{"formula": "Cr2 Fe1 Se4", "sg": "C2/m", "xc": "r²SCAN shifted to the HSE06 gap", "onset of direct absorption at 10 per μm [eV]": 1.56}
{"formula": "Pd3 Sn1", "sg": "Pmmn", "xc": "GGA-PBEsol", "density of states within about 0.4 eV of the Fermi level [states/eV per atom]": 0.407}
{"formula": "Au1 La12 Ni6", "sg": "Im-3", "xc": "r²SCAN", "shear modulus [GPa]": 12.3, "Young's modulus [GPa]": 33.6, "Poisson ratio": 0.37, "density [g/cm³]": 7.15, "hydrostatic bulk modulus [GPa]": 42.0, "universal anisotropy index": 0.16}
{"formula": "ZrNbGe", "sg": "Pnma", "xc": "r²SCAN", "interband ε2 (0.5 eV)": 54, "interband ε2 (0.75 eV)": 46, "interband ε2 (1 eV)": 35, "interband ε2 (1.25 eV)": 32, "interband ε2 (1.5 eV)": 27, "interband ε2 (2 eV)": 21}
{"formula": "Ag2ICl", "sg": "I-42d", "xc": "r²SCAN+rVV10", "distance to the next valence band [eV]": 0.00}
{"formula": "monolayer PtTeS stacked on monolayer CdPSe3", "xc": "r²SCAN+rVV10", "binding energy [meV/Å²]": 14.20, "spacing [Å]": 3.341, "interface dipole [eV]": 0.257}
{"formula": "MgMnGaO4", "sg": "P4122", "xc": "r²SCAN+U", "gap slope with pressure [meV/GPa]": -4.0, "calculated gap slope with log volume [eV]": 0.71, "calculated least direct gap slope with log volume [eV]": 0.56, "log moment slope with log volume": 0.22, "hydrostatic bulk modulus [GPa]": 178}
{"formula": "Bi2 Ir1 O6", "sg": "P42/mnm", "xc": "r²SCAN", "field gradient Vzz (Bi) [×10²¹ V/m²]": 13.2, "field gradient's asymmetry (Bi)": 0.99, "quadrupole coupling size (Bi) [MHz]": 135, "highest NQR line (Bi) [MHz]": 20.5}
{"formula": "Fe4 Ti3 V1", "sg": "P4/mmm", "case": "(110) face, 4.1 Å thick film", "xc": "GGA-PBEsol", "remark": "doubtful", "net magnetic moment [μB per atom]": 0.08}
{"formula": "S3 Sn1 Sr1", "sg": "Pnma", "xc": "r²SCAN", "bulk over shear modulus": 1.89, "longitudinal sound speed [km/s]": 4.68, "transverse sound speed [km/s]": 2.61, "mean sound speed [km/s]": 2.90, "Debye temperature [K]": 304, "minimum lattice thermal conductivity [W/(m K)]": 0.68}
{"formula": "Cs3 Sc2 Te6 Y1", "sg": "C2/m", "xc": "r²SCAN+rVV10", "electron density of states mass [m_e]": 1.5, "effective density of conduction states at 300 K [per cm³]": 4.5e+19, "distance to the next conduction band [eV]": 0.16, "hole mass [m_e]": 0.49, "hole density of states mass [m_e]": 1.0, "effective density of valence states at 300 K [per cm³]": 2.5e+19}
{"formula": "C4H4F3LiO6S", "sg": "P21/c", "xc": "r²SCAN+rVV10", "bulk modulus [GPa]": 14}
{"formula": "Ir1 Si1 V2", "sg": "Immm", "xc": "r²SCAN", "nearest neighbours (Ir–Si) [Å]": 2.51, "nearest neighbours (V–V) [Å]": 2.51}
{"formula": "B1 Co1", "sg": "Pnma", "case": "sheared by +4.5% between the [001] and [010] axes", "xc": "HSE06", "lowest optical phonon at the zone centre (negative if imaginary) [cm⁻¹]": 184.4}
{"formula": "TiCoZn2", "sg": "Pmmn", "xc": "r²SCAN", "resistivity times mean free path along worst axis [×10⁻¹⁶ Ω m²]": 61.8}
{"formula": "C1 Na2 Ni1 O7 P1", "sg": "P1", "xc": "HSE06", "calculated band gap [eV]": 0.53}
{"formula": "cristobalite-type GeO2", "sg": "P41212", "case": "+2.25% strain along the [100] axis, no transverse cell relaxation", "xc": "GGA-PBEsol", "lowest optical phonon at the zone centre (negative if imaginary) [cm⁻¹]": 66.89, "mean electronic relative permittivity": 2.945, "long-wavelength refractive index (mean over directions)": 1.716, "measured": "unstrained GeO2 (P42/mnm): electronic permittivity 4.1 (in the basal plane); unstrained GeO2 (quartz, P3121): refractive index 1.735"}
{"formula": "Ta1 W7", "sg": "R-3m", "case": "neutral tungsten vacancy (V_W), 18h position, fractional coordinates 0.17, 0.83, 0.46, under tungsten-rich conditions", "xc": "r²SCAN", "formation energy [eV]": 4.14}
{"formula": "film of La (111) on anti-anatase-type Mo2N (101)", "xc": "r²SCAN+rVV10", "remark": "this method failed its lab check", "work of separation [J/m²]": 3.45, "work of adhesion (at most twice the metal's surface energy) [J/m²]": 1.70, "contact angle [degrees]": 0}
{"formula": "S1 Se1 Si1", "sg": "Cmmm", "case": "substitutional phosphorus on the silicon site (P_Si), under the most favorable growth conditions for the defect", "xc": "r²SCAN+rVV10 with HSE06 band edges", "formation energy with Fermi level in mid gap [eV]": 1.00}
{"formula": "hexagonal ZnS (10-10) [4H polytype] covered by cubic PbSe (111)", "xc": "r²SCAN+rVV10 with HSE06 band edges", "valence offset (film less substrate) [eV]": 1.75}
{"formula": "Cu1 Ru4", "sg": "Immm", "case": "under biaxial strain of -1.2% in the (001) plane", "xc": "r²SCAN", "longest distance from Ru to its first shell of neighbours [Å]": 2.730, "strain normal to the (001) plane [%]": 0.931}
{"formula": "Mn2S3", "sg": "R-3c", "case": "at 6 GPa", "xc": "HSE06", "calculated band gap [eV]": 0.00}
{"formula": "C13H10O3S4", "sg": "P-1", "xc": "r²SCAN + spin-orbit coupling", "valence spin splitting [meV]": 0.00, "valence spin splitting coefficient α [eV Å]": 0.00, "conduction spin splitting [meV]": 0.00, "conduction spin splitting coefficient α [eV Å]": 0.00}